Simulation summary

According to r2SCAN, orthorhombic cesium ditungstate [#64] has a volume of 20.7 Å³ per atom.
According to PBEsol, η-Ni₃Ti [#194] has a volume of 11.3 Å³ per atom. In the lab, Ni3Ti (P63/mmc) shows a volume of 11.67 Å³/atom (diffraction).
According to r2SCAN, tolbachite (CuCl2) [C2/m] has a volume of 22.9 Å³ per atom. In experiments on it, the volume is 21.92 Å³/atom (diffraction).
At the PBE level, monoclinic NbSeCl₃ [#13] shows a volume of 30.6 Å³ per atom.
According to LDA, Ga [Cmce] has a volume of 18.5 Å³ per atom. In experiments on Ga (Cmce), the volume is 19.47 Å³/atom (diffraction).
At the GFN1-xTB (tight binding) level, cubic Pt₇Cu [#225] shows a volume of 16.8 Å³ per atom. Experimentally, Pt7Cu (Fm-3m) has a volume of 14.77 Å³/atom (diffraction).
At the r²SCAN+rVV10 level, KYS2 [P63/mmc] shows a volume of 25.5 Å³ per atom. Measurements on KYS2 (R-3m) find a volume of 25.54 Å³/atom (293 K, diffraction).
At the r²SCAN+rVV10 level, monoclinic SnThLa₂Te₃ [#9] shows a volume of 31.5 Å³ per atom.